Simulation summary

r2SCAN+rVV10 run on Cs2SrYbSb2 (space group P-4m2) finished: in-plane (ab) electron effective mass = 0.28 mₑ, c-axis electron effective mass = 0.56 mₑ
r²SCAN run on natrite (Na2CO3), (001) surface, half a layer of Na termination above 2 O finished: surface formation energy = 0.36 J/m2
GGA-PBEsol run on trigonal CdZn2STe2 (space group No. 156) finished: average volume per atom = 26.8 Å3/atom
PET-OMat-S+D3(BJ) (machine-learned potential) run on Zn3ZrTi2N6 (space group P31m) finished: frequency of the highest optical mode at Γ in the computed cell = 695.0 1/cm, ZnZrN2–ZnTiN2 mixing energy (P3m1 endmembers as reference) = 8.007 meV atom⁻¹
r²SCAN run on monoclinic TaSbO5 (space group No. 15) finished: specific heat capacity at constant volume c_V (T = 298 K) = 0.332 kJ/(kg K)
MACE-MPA-0 (machine-learned potential) run on rhombohedral CaIn2GeO6 (space group No. 148) (remark: without LO-TO splitting) finished: top zone-centre optical mode = 560 1/cm
vdW-DF-C09 run on monoclinic Ca2Mg3Pd2 (space group No. 12), under biaxial strain of +2% in the (001) plane, other dimensions fixed finished: electronic density of states near the Fermi level (within about 0.2 eV) = 0.508 states/eV per atom
r2SCAN+rVV10 run on BaCuSb (space group P63/mmc), Cu and Sb on each other's sites, charge: 0 finished: energy required to interchange two atoms on nearby lattice sites = 2.46 eV
GGA-PBEsol run on TiB12 (space group Fm-3m), on the lattice of HfB12 finished: electronic density of states near the Fermi level (within about 0.4 eV) = 0.144 states/eV per atom, shear modulus (VRH average) = 177.9 GPa, Young's modulus (Voigt–Reuss–Hill average) = 420.6 GPa, elastic modulus C11 = 371.2 GPa, elastic modulus C12 = 144.8 GPa, elastic modulus C44 = 241.0 GPa
LDA run on orthorhombic ScIn2AlN4 (space group No. 65), uniaxial [001] strain of -1% finished: average volume per atom = 11.0 Å3/atom
HSE run on orthorhombic Ba2Mg3CdSb4 (space group No. 21) finished: average electron effective mass = 0.28 mₑ
r2SCAN+rVV10 run on orthorhombic CsPbBr3 finished: enthalpy of formation = -1.48 eV/atom
r²SCAN run on orthorhombic Mn5Pt6Ga (space group No. 71) finished: average volume per atom = 14.7 Å3/atom
r²SCAN run on monoclinic Cu3Mg3(AsO4)4 (space group No. 14) finished: magnetization = 0.037 T
r²SCAN run on CaGaB3O7 (space group Cmme) finished: energy above hull (E_hull) = 4 meV atom⁻¹, cohesive energy = 6.31 eV/atom, density = 4.02 g/cm³
r2SCAN+rVV10 run on C6H3CsN2O6 (space group P-1) finished: electron density-of-states effective mass = 4.8 mₑ, effective density of states at the conduction band edge at 300 K = 2.7e+20 cm^-3, energy of the next conduction band above the lowest one = 0.34 eV, effective mass of a hole (m*_h) = 6.2 mₑ, density of states effective mass of holes = 5.2 mₑ, effective density of states at the valence band edge at 300 K = 3e+20 cm^-3
r2SCAN with the coupling to phonons run on hexagonal Li5Sr2Al5 (space group No. 187), spin-orbit: if heavy finished: Sommerfeld coefficient γ (r2SCAN, SOC-corrected where applicable) = 10.31 mJ/(mol K²)
r²SCAN run on cubic Cr6AlP (space group No. 200) finished: Poisson's ratio ν_H in the Hill approximation = 0.242, longitudinal acoustic velocity (polycrystalline average) = 8.232 km/s, polycrystalline transverse sound velocity = 4.802 km/s, elastic Debye temperature θ_D = 705.9 K
HSE run on cubic Ge3Sb4O12 (space group No. 220) finished: Γ_4ph/Γ_total of heat-carrying modes (300 K, BTE, HSE06) = 8.3 %
r²SCAN run on tetragonal LaFeSi(001) surface (space group No. 129), La termination above Si finished: directionally averaged tensile surface stress = 0.9 N/m
r2SCAN+D3(BJ) run on YScS3 (space group C2/m) finished: density = 3.296 g/cm³, mean nearest-neighbour distance = 2.560 angstrom, unit cell dimension a = 19.07 angstrom, b = 3.865 angstrom, c-axis lattice parameter = 6.717 angstrom, lattice angle β of the conventional cell = 110.5 ° [expt.: YScS3 (orthorhombic, Pna21): density = 3.63 g/cm³ (single crystal, X-ray density)]
r2SCAN + spin-orbit coupling run on Tl2CdGeTe4 (space group I-42m), electrons (remark: The undoped crystal's own electrons and holes change the coefficient by 10 μV/K or more up to 10¹⁸ per cm³ at 600 K and up to 10¹⁹ at 900 K, and the second set's often at heavier doping and lower temperature too. Those values hang on the gap, and on giving electrons and holes the same relaxation time. r2SCAN usually makes a gap too narrow. HSE06 gives these bands a gap of 0.59 eV) finished: Seebeck coefficient S at T = 600 K and doping concentration 1e+18 cm⁻³ = -321 uV/K, Seebeck coefficient S at T = 600 K and doping concentration 1e+19 cm⁻³ = -378 uV/K, Seebeck coefficient S at T = 600 K and doping concentration 1e+20 cm⁻³ = -202 uV/K, Seebeck coefficient S at T = 600 K and doping concentration 1e+21 cm⁻³ = -65 uV/K
HSE run on pyrite-type CdS2 (space group Pa-3), N on S's site finished: trap level E_t − E_v (+/-) = 0.18 eV, trap depth E_c − E_t (+/-) = 2.02 eV
r2SCAN with HSE06 band edges run on chalcopyrite CuGaS2, point defect S_i, under the most favorable growth conditions for the defect finished: defect formation energy with E_F halfway between the VBM and CBM = 2.36 eV
r2SCAN shifted to the HSE06 gap run on BeSiP2 (space group I-42d) finished: computed E_onset − E_g = 1.29 eV, energy at which direct absorption first reaches 10 per micrometre = 4.02 eV, linear absorption coefficient (direct transitions, 589 nm) = 0.00 per μm, limiting efficiency of a 0.5-micrometre-thick solar cell based on the direct absorption spectrum = 1.8 %
GGA-PBEsol run on LaMnSi (space group P4/nmm) finished: electronic density of states near the Fermi level (within about 0.2 eV) = 0.807 states/eV per atom, spin polarization near the Fermi level = -66.06 %, maximum site-projected spin moment = 1.829 μ_B [expt.: ordered moment = 3.27 μB (powder, for Mn, 1.4 K, neutron diffraction)]
HSE06+D3 run on trigonal HfSnS4 (space group No. 156), uniaxial [1-100] strain of +1.5% finished: average volume per atom = 23.4 Å3/atom
r²SCAN run on rhombohedral Sr7Zr(BO3)6(10-11) surface (space group No. 148), Sr termination above O, from the bulk band edges finished: CBM depth below vacuum = 0.24 eV
r²SCAN run on NbVSn (space group I4mm) finished: DOS(E_F) (with SOC) = 0.43 per eV per atom
r2SCAN+U shifted to the HSE06 gap run on monoclinic Y2MgCoO6 (space group No. 14) finished: static index of refraction (electronic only) = 2.26, ε_∞ = 5.09, n at 589 nm = 2.39, birefringence in the long-wavelength limit = 0.032, birefringence at a wavelength of 589 nm = 0.042, Abbe number = 10
r2SCAN+U run on monoclinic Cs2PuV3F12 (space group No. 12) finished: nearest-neighbour bond length d(V–F) = 1.98 angstrom, nearest-neighbour bond length d(Pu–F) = 2.29 angstrom, nearest-neighbour bond length d(Cs–F) = 2.93 angstrom
r2SCAN+rVV10 run on monoclinic C10H12Br2O4 (space group No. 14) finished: carbon 2p occupation number per atom = 2.7, normalized first moment of the occupied C 2p projected density of states about the VBM = -4.65 eV, hydrogen 1s occupation number per atom = 0.7, normalized first moment of the occupied H 1s projected density of states about the VBM = -5.05 eV, oxygen 2p occupation number per atom = 4.5, normalized first moment of the occupied O 2p projected density of states about the VBM = -3.35 eV